Computed values

compound & symmetry & case & functional & remark & result & observed \\
\hline
Na3Bi & Fm-3m & - & DFT-HSE06 & - & theoretical smallest direct gap 0.18 eV & Na3Bi (bilayer (two triple layers), (001) oriented, P63/mmc): band gap = 0.41 eV (few layers, film, 2 layers, 5 K, scanning tunnelling spectroscopy) \\
SnBiSbO$_6$ & P312 & - & DFT-r2SCAN & - & mass per unit volume 7.34 g/cm^3; atomization energy per atom 4.40 eV per atom & - \\
wurtzite GaP & - & +1% uniaxial strain along [1-100] & DFT-PBEsol & doubtful & static dielectric constant κ 12.4 & unstrained GaP (cubic, F-43m): static permittivity = 11.1 \\
CaLi$_2$Na$_2$P$_2$ & R$\bar{3}$m & - & r2SCAN+rVV10 with independent particles and r2SCAN+rVV10's gap & - & ion-clamped dielectric constant within the independent-particle approximation (IPA) 7.03; polarization-dependent absorption edge shift 0.13 eV & - \\
Ga$_3$AsP$_2$ & Imm2 & - & DFT-r2SCAN & - & total magnetic moment per atom 0.00 μB/atom & - \\
wurtzite ZnS & P6$_3$mc & temperature: 900, doping: 20 & DFT-r2SCAN & - & electron m*$_{cond}$ at n = 10²⁰ cm⁻³ and 900 K 0.27 m₀; N$_v$*K* for electrons (n = 10²⁰ cm⁻³, T = 900 K) 0.8; best-axis power factor S²σ at optimal electron doping at 900 K for a relaxation time of 10 fs 9.8 μW/(cm K²); conductivity effective mass at a hole concentration of 10²⁰ cm⁻³ and 900 K 1.18 m₀; N$_v$*K* for holes (p = 10²⁰ cm⁻³, T = 900 K) 2.5; maximum p-type power factor along the best axis at 900 K (τ = 10 fs) 61.9 μW/(cm K²) & - \\
hcp Mg & P63/mmc & - & DFT-PBEsol & - & cell volume per atom 22.5 Å3/atom & volume = 23.79 Å³/atom (diffraction) \\
NaAlH4 & P-1 & - & DFT-PBE & - & mass per unit volume 0.88 g/cm^3; energy above the lowest-energy combination of other phases 18 meV atom⁻¹ & NaAlH4 (I41/a): density = 1.251 g/cm³ \\
GaRe$_3$ & P6$_3$/mmc & - & DFT-PBE & - & cell volume per atom 14.9 Å3/atom & - \\
Bi$_2$RbF$_7$ & Cmm2 & - & PBE0 & - & total magnetic moment per atom 0.00 μB/atom & - \\
CaC$_4$O$_4$ & C2/m & - & DFT-r2SCAN & - & mass per unit volume 2.12 g/cm^3; energy above the lowest-energy combination of other phases 353 meV atom⁻¹; atomization energy per atom 6.10 eV per atom & - \\
K2PbH2S3 & P1 & - & r2SCAN+rVV10 & - & theoretical electronic band gap 2.36 eV & - \\
In$_6$Pt$_2$Pd$_3$ & P4/mmm & - & DFT-PBE & - & mass per unit volume 10.92 g/cm^3; energy above the lowest-energy combination of other phases 51 meV atom⁻¹; atomization energy per atom 3.73 eV per atom; DOS at the Fermi level 0.36 per eV per atom & - \\
Zn$_5$La & P6/mmm & - & AM05 & - & mean density of states in a window of roughly ±0.2 eV centred on E$_F$ 0.386 states/eV per atom & - \\
RhCsP & P6$_3$/mmc & - & r2SCAN+rVV10 & - & total magnetic moment per atom 0.00 μB/atom & - \\
Cs$_3$(OH)$_3$·2H$_2$O & Amm2 & - & DFT-HSE06 & - & theoretical smallest direct gap 5.83 eV & - \\
sulvanite-type Cu3TaS4 & P-43m & - & DFT-PBE & - & static dielectric constant κ 6.2 & - \\
Ag$_3$SbS$_3$ & P6$_3$ & - & r2SCAN+rVV10 & - & cell volume per atom 23.5 Å3/atom & Ag3SbS3 (R3c): volume = 21.94 Å³/atom (diffraction) \\
Ga$_2$PN & P$\bar{4}$m2 & - & PET-OMAD-S (machine-learned potential) & - & bulk modulus B 114 GPa & - \\
hcp Cs & - & (0001)-oriented surface, 4.4 Å film & DFT-PBE & - & nearest-neighbor distance averaged over all atoms 5.552 Å; film thickness (nucleus to nucleus) 0.000 Å; shortest interatomic distance 5.552 Å & - \\
In$_4$Li$_2$S$_5$ & P$\bar{3}$m1 & - & r2SCAN+rVV10 & - & total magnetic moment per atom 0.00 μB/atom & - \\
Mn$_2$KO$_4$ & P2$_1$/m & - & DFT-r2SCAN & - & maximum local moment m$_{max}$ 3.20 μB; magnetization 0.00 T; energy gain of the FM state over the most stable alternative spin configuration -31 meV per magnetic atom & - \\
TcMoUSb & F$\bar{4}$3m & - & DFT-PBE & - & total magnetic moment per atom 0.00 μB/atom & - \\
ordered GaTe$_{0.5}$Se$_{0.5}$ & P$\bar{3}$m1 & isolated sheet, 3 layers & rev-vdW-DF2 & - & theoretical E$_g$ (direct) 0.692 eV & GaTe0.5Se0.5 (alloy, monoclinic, C2/m): band gap = 1.8 eV (nanostructure, photoluminescence) \\
Cr4Rh3Ge & P4/mmm & - & DFT-PBE & - & maximum local moment m$_{max}$ 2.28 μB; magnetization 0.00 T; spin polarization ratio at the Fermi energy (absolute value) 0.0 %; energy gain of the FM state over the most stable alternative spin configuration -229 meV per magnetic atom & - \\
CuGePS & Pca2$_1$ & - & DFT-r2SCAN & - & total magnetic moment per atom 0.00 μB/atom & - \\
IrReV & Pnma & - & DFT-r2SCAN & - & total magnetic moment per atom 0.00 μB/atom & - \\
PdTe & P42/m & neutral Pd interstitial, 32-atom cell, Te-rich & DFT-PBEsol & - & E$_{form}$ 0.57 eV & - \\
HgO & P3$_2$21 & +0.75% uniaxial strain along [1-100] & PBEsol+D3(BJ)-ATM & - & theoretical electronic band gap 1.28 eV & unstrained HgO (Pnma): band gap = 2.19 eV (powder, photoconductivity) \\
MgI$_2$·2H$_2$O & C2/m & - & DFT-HSE06 & - & theoretical electronic band gap 4.87 eV & - \\
Li11Ta3O9F4 & Cm & gap: HSE06, wavelength: 589, thickness: 500 & an independent-particle absorption spectrum with spin-orbit coupling (r2SCAN, with HSE06's shift) & - & theoretical energy of the absorption threshold above the fundamental gap, including spin–orbit interaction 0.00 eV; real part of the complex refractive index at 589 nm including spin-orbit effects 2.09; Δn (589 nm, with SOC) 0.410 & - \\
CdPtSr & Pnma & - & DFT-r2SCAN & - & formation energy from the elements -0.76 eV per atom & - \\